Computed values

Sr2MgZn7 [P-4m2] by r²SCAN -> ħω_p,a 6.2 eV, ħω_p,c 5.1 eV
Pd8In2S [P4/mmm] by r²SCAN -> ħω_p,a 3.2 eV, ħω_p,c 2.7 eV
La4Sb3 [I-43d] by PBEsol + SOC -> plasma energy ħω_p 2.0 eV, rms Fermi velocity √⟨v_F²⟩ 0.20 ×10⁶ m/s, ω_log 10 meV, Allen–Dynes root-mean-square phonon frequency ω_2 11 meV, λ⟨ω²⟩ 71 meV², phonon energy at 50% of the integrated e-ph coupling strength λ 10 meV
SrPd4B [Pnma] by r²SCAN -> plasma energy ħω_p 3.3 eV, rms Fermi velocity √⟨v_F²⟩ 0.51 ×10⁶ m/s, electronic density of states N(E_F) for both spin directions 0.26 per eV per atom, EPC constant λ 0.20, electron–phonon transport coupling constant λ_tr 0.19, λ_tr-weighted median phonon energy 13 meV
YPdGa [Pnma] by r²SCAN -> plasma energy ħω_p 3.8 eV, rms Fermi velocity √⟨v_F²⟩ 0.45 ×10⁶ m/s, electronic density of states N(E_F) for both spin directions 0.54 per eV per atom, EPC constant λ 0.52, electron–phonon transport coupling constant λ_tr 0.53, λ_tr-weighted median phonon energy 11 meV
β-Nb2C by r²SCAN -> plasma energy ħω_p 3.1 eV, rms Fermi velocity √⟨v_F²⟩ 0.39 ×10⁶ m/s, electronic density of states N(E_F) for both spin directions 0.35 per eV per atom, EPC constant λ 0.33, electron–phonon transport coupling constant λ_tr 0.33, λ_tr-weighted median phonon energy 23 meV
Cu2MnAl Heusler alloy by PBEsol -> spin-resolved plasma frequency (majority channel) 5.9 eV, majority-spin DOS at E_F 0.17 per eV per atom, λ (majority spin) 0.23, spin-resolved λ_tr for the majority channel 0.25, ħω_p (minority spin) 3.0 eV, N(E_F) for minority spin 0.16 per eV per atom
Nb4GaSnC2 [P-6m2] by r²SCAN -> ħω_p,a 5.6 eV, ħω_p,c 2.6 eV
La3InGa2 [P4/mmm] by r²SCAN -> ħω_p,a 3.5 eV, ħω_p,c 2.8 eV
Sc4S3 [Cmmm] by r²SCAN -> plasma energy ħω_p 2.9 eV, rms Fermi velocity √⟨v_F²⟩ 0.35 ×10⁶ m/s, electronic density of states N(E_F) for both spin directions 0.50 per eV per atom, EPC constant λ 0.36, electron–phonon transport coupling constant λ_tr 0.40, λ_tr-weighted median phonon energy 21 meV
ScOsGe [P-62m] by r²SCAN -> ħω_p,a 0.90 eV, ħω_p,c 4.2 eV
Sr2AlSi3 [Imm2] by r²SCAN -> plasma energy ħω_p 3.9 eV, rms Fermi velocity √⟨v_F²⟩ 0.63 ×10⁶ m/s, electronic density of states N(E_F) for both spin directions 0.35 per eV per atom, EPC constant λ 0.50, electron–phonon transport coupling constant λ_tr 0.52, λ_tr-weighted median phonon energy 19 meV
Hf4BiAsP2 [P-6m2] by r²SCAN -> plasma energy ħω_p 2.5 eV, rms Fermi velocity √⟨v_F²⟩ 0.46 ×10⁶ m/s, electronic density of states N(E_F) for both spin directions 0.22 per eV per atom, EPC constant λ 0.19, electron–phonon transport coupling constant λ_tr 0.21, λ_tr-weighted median phonon energy 14 meV
ZrPtGa [P-62c] by r²SCAN -> plasma energy ħω_p 1.9 eV, rms Fermi velocity √⟨v_F²⟩ 0.25 ×10⁶ m/s, ω_log 12 meV, Allen–Dynes root-mean-square phonon frequency ω_2 15 meV, λ⟨ω²⟩ 110 meV², phonon energy at 50% of the integrated e-ph coupling strength λ 12 meV
Ta4C3 [R3m] by r²SCAN -> plasma energy ħω_p 2.0 eV, rms Fermi velocity √⟨v_F²⟩ 0.33 ×10⁶ m/s, electronic density of states N(E_F) for both spin directions 0.18 per eV per atom, EPC constant λ 0.29, electron–phonon transport coupling constant λ_tr 0.26, λ_tr-weighted median phonon energy 20 meV
La3As2Te [P-3m1] by r²SCAN -> plasma energy ħω_p 3.0 eV, rms Fermi velocity √⟨v_F²⟩ 0.62 ×10⁶ m/s, ω_log 15 meV, Allen–Dynes root-mean-square phonon frequency ω_2 16 meV, λ⟨ω²⟩ 40 meV², phonon energy at 50% of the integrated e-ph coupling strength λ 15 meV
Nb3Ru [Pm-3n] by r²SCAN -> plasma energy ħω_p 4.8 eV, rms Fermi velocity √⟨v_F²⟩ 0.43 ×10⁶ m/s, ω_log 20 meV, Allen–Dynes root-mean-square phonon frequency ω_2 21 meV, λ⟨ω²⟩ 240 meV², phonon energy at 50% of the integrated e-ph coupling strength λ 20 meV
YAlGe [Cmcm] by r²SCAN -> plasma energy ħω_p 4.2 eV, rms Fermi velocity √⟨v_F²⟩ 0.70 ×10⁶ m/s, electronic density of states N(E_F) for both spin directions 0.28 per eV per atom, EPC constant λ 0.29, electron–phonon transport coupling constant λ_tr 0.30, λ_tr-weighted median phonon energy 20 meV
Nb3Ru4Cu [I4/mmm] by r²SCAN -> ħω_p,a 2.8 eV, ħω_p,c 2.8 eV
BaCuSn2 [Cmcm] by PBEsol + SOC -> ħω_p,a 4.2 eV, ω_p (E ∥ b) 2.5 eV, ħω_p,c 4.5 eV
ZrSi2-type TiGe2 by r²SCAN -> plasma energy ħω_p 3.0 eV, rms Fermi velocity √⟨v_F²⟩ 0.45 ×10⁶ m/s, ω_log 22 meV, Allen–Dynes root-mean-square phonon frequency ω_2 25 meV, λ⟨ω²⟩ 140 meV², phonon energy at 50% of the integrated e-ph coupling strength λ 27 meV
Y3NiPt2Zn3 [P-62m] by PBEsol + SOC -> plasma energy ħω_p 3.5 eV, rms Fermi velocity √⟨v_F²⟩ 0.34 ×10⁶ m/s, ω_log 12 meV, Allen–Dynes root-mean-square phonon frequency ω_2 14 meV, λ⟨ω²⟩ 110 meV², phonon energy at 50% of the integrated e-ph coupling strength λ 13 meV
Al8Si [I4/mmm] by r²SCAN -> ħω_p,a 11 eV, ħω_p,c 11 eV
Pd3Tl2S2 [R-3m] by r²SCAN -> ħω_p,a 2.9 eV, ħω_p,c 2.7 eV
Rh2Sb [Pnma] by PBEsol + SOC -> plasma energy ħω_p 2.5 eV, rms Fermi velocity √⟨v_F²⟩ 0.24 ×10⁶ m/s, electronic density of states N(E_F) for both spin directions 0.62 per eV per atom, EPC constant λ 0.34, electron–phonon transport coupling constant λ_tr 0.35, λ_tr-weighted median phonon energy 14 meV
Sc5Ge3S [P6_3/mcm] by r²SCAN -> plasma energy ħω_p 1.7 eV, rms Fermi velocity √⟨v_F²⟩ 0.19 ×10⁶ m/s, ω_log 20 meV, Allen–Dynes root-mean-square phonon frequency ω_2 24 meV, λ⟨ω²⟩ 140 meV², phonon energy at 50% of the integrated e-ph coupling strength λ 22 meV
trigonal IrTe2 by r²SCAN -> ħω_p,a 5.2 eV, ħω_p,c 3.7 eV; vs observed: plasma energy 4.84 eV (single crystal, in the basal plane, 300 K, reflectance), plasma energy 4.84 eV (roughly, in the basal plane, at 300 K, by optical reflectance, on a single crystal)
NbPd8 [I4/mmm] by r²SCAN -> plasma energy ħω_p 4.8 eV, rms Fermi velocity √⟨v_F²⟩ 0.46 ×10⁶ m/s, ω_log 14 meV, Allen–Dynes root-mean-square phonon frequency ω_2 16 meV, λ⟨ω²⟩ 45 meV², phonon energy at 50% of the integrated e-ph coupling strength λ 15 meV
CaNi3AgB [P6/mmm] by r²SCAN -> ħω_p,a 2.8 eV, ħω_p,c 5.3 eV
PrPd2As2 [I4/mmm] by r²SCAN -> plasma energy ħω_p 4.5 eV, rms Fermi velocity √⟨v_F²⟩ 0.71 ×10⁶ m/s, electronic density of states N(E_F) for both spin directions 0.30 per eV per atom, EPC constant λ 0.58, electron–phonon transport coupling constant λ_tr 0.58, λ_tr-weighted median phonon energy 7.6 meV
TiAl3-type TaGa3 by r²SCAN -> plasma energy ħω_p 2.5 eV, rms Fermi velocity √⟨v_F²⟩ 0.47 ×10⁶ m/s, electronic density of states N(E_F) for both spin directions 0.16 per eV per atom, EPC constant λ 0.16, electron–phonon transport coupling constant λ_tr 0.17, λ_tr-weighted median phonon energy 16 meV
Mo5As4 [I4/m] by r²SCAN -> plasma energy ħω_p 3.4 eV, rms Fermi velocity √⟨v_F²⟩ 0.42 ×10⁶ m/s, electronic density of states N(E_F) for both spin directions 0.41 per eV per atom, EPC constant λ 0.43, electron–phonon transport coupling constant λ_tr 0.49, λ_tr-weighted median phonon energy 20 meV